AgIn₃Mg₄ (space group P4/mmm, no. 123); DFT-r2SCAN; bulk resistivity times mean free path along the axis where the product is largest 11.4 ×10⁻¹⁶ Ω m²
B₄Co₂LaRu₂Y (space group C222, no. 21); SevenNet-l3i5 (machine-learned potential); bulk modulus K 124 GPa
ordered In₀.₅Ga₀.₅P (space group Pmn2₁, no. 31); r2SCAN+rVV10; calculated density 4.52 g/cc; cohesive energy 3.61 eV/atom
AgRbTe (space group P4/nmm, no. 129); DFT (LDA); formation energy from the elements -0.63 eV/atom
schafarzikite (FeO₄Sb₂); r2SCAN+U; formation energy from the elements -1.51 eV/atom
CuMnCr2O6 (space group R3); r2SCAN+U; copper site moment -0.64 μB; manganese site moment 2.83 μB
Al₂O₇Si₂ (space group C2/c, no. 15), silicon-on-aluminum antisite defect (SiAl); r2SCAN with HSE06 band edges; zero-phonon line energy E_ZPL for capture of a hole by the defect with charge 0 6.25 eV; d_FC (hole capture, initial charge state 0) 2.46 eV; average phonon energy ⟨ħω⟩ for hole trapping at a defect of charge 0 75 meV; Huang–Rhys factor S (lower bound, hole capture, q = 0) 32.8; classical nonradiative hole-trapping barrier (defect charge 0 before capture) 1.46 eV; peak photon energy emitted if hole capture by the 0 charge state is radiative 3.79 eV
Ba2AuGe3 (space group P-6m2); DFT-r2SCAN; density of states at the Fermi energy including spin-orbit interaction 0.62 per eV per atom
BeBr₆Mg₂ (space group C2/c, no. 15); r2SCAN+rVV10; m_e* (4° from [001]) 0.38 m_e; effective electron mass m*_e (⊥ to that direction) 0.36 m_e
Ag₂Cr₃NiSe₈ (space group R3̄m, no. 166); DFT-r2SCAN; volume dependence of the magnetic moment, ∂ln m/∂ln V 0.96; bulk modulus B 73.5 GPa
K₂Na₂O₆Os (space group C2/m, no. 12); DFT-r2SCAN; electron effective mass 1.90 m_e
ilmenite-type ZnGeO3 (space group R-3); r2SCANh; cell volume per atom 9.8 Å^3/atom
L12 Pt3Sn (space group Pm-3m); DFT-r2SCAN; formation energy from the elements -0.39 eV/atom; vs measured: formation enthalpy -200.8 kJ/mol (298 K, direct calorimetry)
Heusler Co2NbAl (space group Fm-3m), (110) surface, ending in Co2NbAl over Co2NbAl; DFT-r2SCAN; work function Φ 4.45 eV
Ir(111) on YOF(0001) (rhombohedral oxyfluoride structure); r2SCAN+rVV10; interfacial distance 2.43 angstrom
CaZn4Te5 (space group I-4m2); r2SCAN+rVV10; calculated density 5.08 g/cc; energy relative to competing phases 105 meV/atom; cohesive energy 2.85 eV/atom
Sc6Se2S3 (space group C2/m); DFT-r2SCAN; formation energy from the elements -1.80 eV/atom
NbNi8Pt3 (space group P3m1); DFT-r2SCAN; density of states at the Fermi energy including spin-orbit interaction 0.83 per eV per atom; cohesion energy calculated with SO coupling 5.02 eV/atom
CMn₂ (space group P3̄m1, no. 164); DFT-r2SCAN; electronic DOS in a window of about ±0.2 eV centered on the Fermi energy 0.605 states/eV per atom; Fermi-surface average of v_F 3.568 10⁵ m/s; spin polarisation in the vicinity of the Fermi level -29.95 %; Voigt–Reuss–Hill shear modulus 84.95 GPa; Young's modulus (Voigt–Reuss–Hill average) 204.3 GPa; C11 277.1 GPa
BaCa₂OP₂Sr (space group I4mm, no. 107), uniaxially strained by +0.5% along [001]; TM; cell volume per atom 24.5 Å^3/atom
AsHRb₂Sn (space group P2₁/m, no. 11); DFT-HSE06; calculated VBM–CBM gap 1.09 eV
CK₂O₇PSc (space group P2₁/m, no. 11); DFT-r2SCAN; distance between the nearest carbon and oxygen atoms 1.24 angstrom; distance between the nearest phosphorus and oxygen atoms 1.54 angstrom; distance between the nearest scandium and oxygen atoms 2.06 angstrom; distance between the nearest potassium and oxygen atoms 2.55 angstrom
Hf₄N₂Ni (space group Cmcm, no. 63); DFT-r2SCAN; formation energy from the elements -1.32 eV/atom
Y4AgTe3 (space group Cmmm); r2SCAN+rVV10; elastic shear modulus 26.8 GPa; Young's modulus E 70.5 GPa; Poisson's ratio 0.31; calculated density 6.19 g/cc; bulk modulus B 63.4 GPa; universal elastic anisotropy index 3.2
La₂S₆ScTi (space group P2₁/c, no. 14); DFT-r2SCAN; dE_g/dP -18.7 meV/GPa; calculated ∂E_g/∂(ln V) 1.49 eV; calculated a_V (lowest direct gap) 1.45 eV; volume dependence of the magnetic moment, ∂ln m/∂ln V 0.49; bulk modulus B 79.6 GPa
B₁₂H₁₂Hg (space group C2/c, no. 15); r2SCAN shifted to the HSE06 gap; E_onset (direct absorption, α = 1/μm) 3.61 eV; calculated absorption threshold measured from the band-gap energy 0.04 eV; E_onset (direct absorption, α = 10/μm) 4.05 eV; optical absorption coefficient for vertical transitions at a wavelength of 589 nm 0.00 per μm; ideal solar cell efficiency for a 0.5 μm thick absorber with direct absorption only 0.9 %
Ruddlesden-Popper Cd₂Cl₇Rb₃; r2SCAN+rVV10 and r2SCAN; electron Fröhlich coupling constant 4.52; electron polaron binding energy E_p 95 meV; e⁻ polaron eff. mass 1.7 m_e; average energy of the polar longitudinal-optic modes 20 meV
Cd4SSe2Te (space group P-4m2), at 6 GPa; PET-OMAD-S (machine-learned potential) (remark: without LO-TO splitting); top zone-centre optical mode 302 1/cm
AlLaO₅Zr (space group P1̄, no. 2); DFT-r2SCAN; cell volume per atom 11.7 Å^3/atom
monoclinic HfO2 (space group P21/c), Ca on Hf's site next to Si on Hf's site; DFT-r2SCAN (remark: some electrons of Ca_Hf–Si_Hf(-3) may be the host's own; some electrons of Ca_Hf–Si_Hf(-4) may be the host's own; Ca_Hf–Si_Hf(-4) may not be converged); (-3/-4) CTL above the VBM 4.88 eV
K3LiOs2O9 (space group P63/mmc); DFT-r2SCAN; formation energy from the elements -1.56 eV/atom
EuH₄MgNi (space group P2₁3, no. 198); DFT-r2SCAN; Pugh's ratio B/G 1.61; longitudinal sound velocity 4.41 km/s; speed of sound (transverse waves) 2.57 km/s; mean sound speed 2.85 km/s; T_Debye 381 K; minimal lattice thermal conductivity (k_min) 1.1 W m⁻¹ K⁻¹